DFT results

r2SCAN predicts that Sc4MnMgS8 (R3m) has a computed Eg^dir of 1.44 eV.
HSE06 predicts that SnCuAgTe3 (Cc) has a computed Eg^dir of 0.23 eV.
HSE06 gives Sn3BrF5 (P21/c) a computed Eg^dir of 3.97 eV, a computed Eg^SOC of 3.91 eV and a computed spin-orbit-corrected direct band-gap energy of 3.93 eV.
HSE06 predicts that MgCaSe2 (P4/mmm) has a computed Eg^dir of 2.29 eV, a computed Eg^SOC of 2.00 eV and a computed spin-orbit-corrected direct band-gap energy of 2.14 eV.
HSE06 gives C2H18MgN2O12S2 (P-1) a computed Eg^dir of 7.64 eV and a computed Eg^SOC of 7.54 eV.
HSE06 gives Sr7SnB6O18 (R-3) a computed Eg^dir of 5.74 eV, a calculated density of 4.26 g cm⁻³ and a ΔE vs. competing phases of -4 meV atom⁻¹.
HSE06 predicts that CoNaPO4 (P21/c) has a computed Eg^dir of 5.05 eV.
Experiment gives InAgS2 (I-42d) a band gap of 1.9 eV (chalcopyrite). B3LYP predicts that tetragonal InAgS2 (r2SCAN-optimized structure) has a computed Eg^dir of 1.72 eV.
B3LYP predicts that Dy2Ba3P4S16 (Pbcn) (r2SCAN-optimized structure) (remark: 4f levels left out) has a computed Eg^dir of 3.81 eV.
GW (G0W0 from r2SCAN) gives VMg2BiO6 (Cmcm) a computed Eg^dir of 5.46 eV, a quasiparticle weight at the valence band maximum of 0.75, a spectral weight of the quasiparticle peak at the CBM of 0.79, a computed Eg^SOC of 5.08 eV and a computed spin-orbit-corrected direct band-gap energy of 5.14 eV.
HSE06 predicts that Re2Tl3NBr10 (I4/mmm) has a computed Eg^dir of 1.83 eV.
Measurements on BiGaTeO6 (P312) find a band gap of 3.49 eV (298 K, UV-vis diffuse reflectance). HSE06 predicts that BiGaTeO6 (P-31c) has a computed Eg^dir of 3.94 eV and a computed Eg^SOC of 3.07 eV.